Calculated properties

compound  space group  system  method  remark  result  expt.
CeOBr<sub>2</sub>  P2<sub>1</sub>/m  -  r2SCAN+rVV10  -  m<sub>e</sub>*[010] 14 m_0; effective mass of electrons at an angle of 3° to [10−1] 43 m_0  -
AuGaSTe  I2<sub>1</sub>2<sub>1</sub>2<sub>1</sub>  -  PET-OMAD-S (machine-learned potential)  -  cell volume per atom 25 Å³/atom  -
CeNiGe  P6<sub>3</sub>/mmc  -  r²SCAN  -  calculated E<sub>g</sub> 0.1 eV  -
TiS<sub>2</sub>(0001)/Bi<sub>2</sub>Te<sub>3</sub>(0001)  -  -  r2SCAN+rVV10 with HSE06 band edges  -  band offset VBM(TiS<sub>2</sub>) − VBM(Bi<sub>2</sub>Te<sub>3</sub>) -0.00266 eV; band offset CBM(TiS<sub>2</sub>) − CBM(Bi<sub>2</sub>Te<sub>3</sub>) 0.350 eV  -
InGe<sub>2</sub>NbO<sub>8</sub>  I-4m2  -  r²SCAN  -  minimum optical phonon frequency ω<sub>min</sub> at the Γ point (imaginary modes negative) 106.3 cm^-1; orientation-averaged phonon thermal conductivity at 300 K 8.606 W m⁻¹ K⁻¹; lattice thermal conductivity perpendicular to the c axis at 300 K 9.040 W m⁻¹ K⁻¹; c-axis lattice thermal conductivity at 300 K 7.738 W m⁻¹ K⁻¹; Tr(κ<sub>L</sub>)/3 at 300 K with zero isotopic mass variance 8.656 W m⁻¹ K⁻¹  -
NiZnAl<sub>4</sub>  I4<sub>1</sub>/amd  -  GGA-PBEsol  -  minimum optical phonon frequency ω<sub>min</sub> at the Γ point (imaginary modes negative) 142.1 cm^-1; phonon resistivity ρ<sub>ph</sub> perpendicular to c at T = 300 K 6.352 μΩ·cm; c-axis resistivity due to electron-phonon scattering at 300 K 5.694 μΩ·cm; EPC constant λ 0.294; electron mean free path (EMFP) at 300 K 17.99 nm  -
PdSiSb  P2<sub>1</sub>/c  -  r²SCAN  -  formation enthalpy -0.3 eV atom⁻¹  -
Y2ZrAlN  P4/mmm  -  r²SCAN  -  ρλ along the worst axis 17.0 ×10⁻¹⁶ Ω m²  -
ordered Ga<sub>0.25</sub>Al<sub>0.75</sub>N  Pm  Ga vacancy defect, in the growth limit that most favours this defect  r2SCAN with HSE06 band edges  further charges may be stable  defect formation energy at mid-gap 6.71 eV  -
C<sub>2</sub>H<sub>8</sub>Cl<sub>2</sub>CoN<sub>4</sub>S<sub>2</sub>  Cc  -  r2SCAN+rVV10  -  conduction-band density-of-states effective mass 5.2 m_0; N<sub>c</sub> at 300 K 2.9e+20 cm⁻³; energy separation to the next conduction band of the same spin 0.00 eV; ΔE from CBM to opposite-spin CBM 1.82 eV; hole eff. mass 5.9 m_0; m*<sub>DOS</sub>,h 3.7 m_0  -
Ba<sub>2</sub>YFe<sub>3</sub>O<sub>8</sub>  P4/mmm  (101) face, outermost layer a half layer of O, subsurface O and BaFe  r2SCAN+U  -  on-site magnetic moment μ of the outermost Fe atoms 3.62 μB  -
Mo<sub>2</sub>OsB<sub>2</sub>  Pnnm  -  r²SCAN  -  net spin moment 0.0 μB/atom  -
In<sub>2</sub>SnBi  P4mm  (110) face  r2SCAN+rVV10  -  work function 4.1 eV  -
ThCoGa<sub>4</sub>  Cmcm  -  r²SCAN  -  plasma energy 4.04 eV; r.m.s. Fermi speed 5.23 ×10⁵ m/s; bulk resistivity × electron mean free path 17.2 ×10⁻¹⁶ Ω m²; lowest free-carrier plasma energy 2.92 eV; largest principal plasma frequency 4.50 eV; product of bulk resistivity and mean free path (ρ<sub>0λ</sub>) along the optimal axis 13.9 ×10⁻¹⁶ Ω m²  -
Mg2MoIr5B2  P4/mbm  -  r²SCAN  -  shortest Ir–B distance 2.15 Å; shortest Mo–Ir distance 2.66 Å; shortest Mg–B distance 2.73 Å  -
Zn2SnO4  P4122  at 600 K  r²SCAN  -  median mean free path of heat-carrying phonons 73 nm; median speed of heat-carrying phonons 3.3 km s⁻¹; thermal-conductivity-weighted median phonon lifetime 19 ps  -
RuPt<sub>2</sub>Al<sub>3</sub>  P4/mmm  -  r²SCAN  -  interband contribution to ε<sub>2</sub> at 3 eV 8.0; interband contribution to ε<sub>2</sub> at 5 eV 6.6  -
TiNbFe4  F-43m  -  r²SCAN  -  Ti magnetic moment -0.88 μB; Nb magnetic moment -0.71 μB; Fe magnetic moment 2.44 μB  -
LiCoMnO<sub>4</sub>  P4<sub>1</sub>22  -  r2SCAN+U  -  G 84 GPa; Young's modulus 214 GPa  -
a-As<sub>26</sub>Se<sub>74</sub>  -  -  HSE  a learned potential made the glass  calculated E<sub>g</sub> excluding tail states 2.102 eV  -
HoErOsB6  Pbam  (231) surface  r2SCAN+rVV10  -  work function 4.0 eV  -
Ti<sub>4</sub>SiN<sub>2</sub>  Cmcm  neutral N self-interstitial, supercell of 42 atoms  HSE  -  electronic density of states near the Fermi level (within about 0.4 eV) 0.367 states/eV per atom  -
Cs<sub>2</sub>CuBi  Cmcm  -  r²SCAN  -  cell volume per atom 43 Å³/atom  -
Zr<sub>3</sub>RuGa<sub>3</sub>  C2/m  -  r²SCAN  -  reflectivity at 450 nm 46 %; reflectivity at 550 nm 49 %; reflectivity at 633 nm 52 %; reflectivity at 650 nm 52 %  -
CaGaO(BO3)  Ccc2  at 600 K  r²SCAN  -  phonon frequency at 50% of cumulative κ<sub>lat</sub> (grain size 100 nm) 56 cm^-1; phonon frequency at 90% of cumulative κ<sub>lat</sub> (grain size 100 nm) 212 cm^-1  -
C<sub>5</sub>H<sub>3</sub>BrO<sub>2</sub>  Pna2<sub>1</sub>  -  r2SCAN+rVV10  -  cell volume per atom 12 Å³/atom  volume 12.50 Å³/atom (173 K, diffraction)
Ni<sub>3</sub>Sn<sub>4</sub> on SiGe(110)  -  -  r²SCAN  -  interfacial energy 0.60 J/m2  -
Nb14IrPt  Cmmm  -  r²SCAN  -  hyperbolic spectral bandwidth Δ(ħω) 0.00 eV; average interband contribution to Im(ε) in the 800–2500 nm range 65  -
Pb<sub>3</sub>GeO<sub>8</sub>  R-3  -  PET-OMat-S (machine-learned potential)  -  minimum optical phonon frequency ω<sub>min</sub> at the Γ point (imaginary modes negative) 33.28 cm^-1  -
Ag<sub>3</sub>Zn<sub>4</sub>F<sub>12</sub>  Im-3  -  r²SCAN  -  one-dimensional r.m.s. amplitude of vibration of silver atoms at 0 K 0.046 Å; one-dimensional r.m.s. amplitude of vibration of zinc atoms at 0 K 0.042 Å; one-dimensional r.m.s. amplitude of vibration of fluorine atoms at 0 K 0.069 Å  -
ordered Ba<sub>0.25</sub>Sr<sub>0.75</sub>BiO<sub>3</sub>  P1  free holes  HSE06 with spin–orbit coupling  -  Seebeck coefficient at 600 K and a carrier concentration of 1e+18 cm⁻³ 697 μV K⁻¹; Seebeck coefficient at 600 K and a carrier concentration of 1e+19 cm⁻³ 499 μV K⁻¹; Seebeck coefficient at 600 K and a carrier concentration of 1e+20 cm⁻³ 303 μV K⁻¹; Seebeck coefficient at 600 K and a carrier concentration of 1e+21 cm⁻³ 121 μV K⁻¹  -
Cs3NaMoWO8  P3m1  +0.5% biaxial strain in the (0001) plane  PET-MAD-S 1.6 (machine-learned potential)  -  strain energy per atom 0.212 meV per atom; average in-plane normal stress (+ tensile, − compressive) 0.330 GPa  -